Hf2CrZn in #123 was studied in r2SCAN meta-GGA, where its plasma frequency equals 3.72 eV, its root-mean-square Fermi velocity equals 3.56 ×10⁵ m/s, its λ × ρ_0 equals 14.0 ×10⁻¹⁶ Ω m², its min. plasma freq. equals 2.91 eV, its largest principal plasma frequency equals 4.07 eV and its ρλ product along the best axis equals 11.6 ×10⁻¹⁶ Ω m². Within r2SCAN meta-GGA, La2TiRh4Si3 in #115 is found to have a worst-axis ρ_0λ of 54.2 ×10⁻¹⁶ Ω m². Within DFT (PBEsol), Ba2YZrO6 in #12 (biaxial ε_∥ = +2.4%, (001) plane) (remark: without LO-TO splitting) is found to have a highest Γ-point phonon frequency of 692 1/cm. Mg14ZrAl in #38 was studied in r2SCAN meta-GGA, where its second-order elastic constant C44 equals 9.8 GPa, its second-order elastic constant C55 equals 22.5 GPa and its second-order elastic constant C66 equals 16.8 GPa. Sr3GdRhO6 in #167 was studied in HSE06 hybrid DFT, where its calculated smallest direct band-gap energy E_g,dir equals 4.02 eV. Within r²SCAN+U, NiFePa2O8 in #82 is found to have a distance between the nearest nickel and oxygen atoms of 1.87 Å, a distance between the nearest iron and oxygen atoms of 1.91 Å and a distance between the nearest protactinium and oxygen atoms of 2.22 Å. Within r²SCAN+rVV10, Rb3Nd2SmTe6 in #12 is found to have an atomic volume of 38.5 A^3/atom. Within r²SCAN+U, CaCrSi2O6 in #61 is found to have an average electron effective mass of 13.00 m_e. Within r2SCAN meta-GGA, zircon-type lutetium(III) phosphate (T = 300 K) is found to have an a-axis lattice thermal conductivity of 14 W/(m·K), a phonon thermal conductivity along b of 14 W/(m·K) and a c-axis lattice thermal conductivity of 18 W/(m·K). In experiments on it, the thermal conductivity is 11.97 W/(m K) (polycrystal, 98% dense, 293 K, from thermal diffusivity and specific heat). Within r²SCAN shifted to the HSE06 gap, YAg2SbS4 in #10 is found to have a refractive index at 589 nm in a direction 5° from the a axis of 4.06, a refractive index (589 nm, nearly ⊥ ab plane) of 4.53 and a refractive index n along [010] at λ = 589 nm of 4.66. Within HSE06 hybrid DFT, Mn2VF8 in I-42m is found to have a calculated energy band gap of 1.79 eV. Within r2SCAN meta-GGA, Ca3Zr2TaN6 in C2/m is found to have a ratio of absorption cross-section to particle volume for a small sphere suspended in water at wavelengths of 400 to 700 nm of 3.2 μm²/μm³ and a ratio of absorption cross-section to particle volume for a small sphere suspended in water at wavelengths of 700 to 1350 nm of 21 μm²/μm³.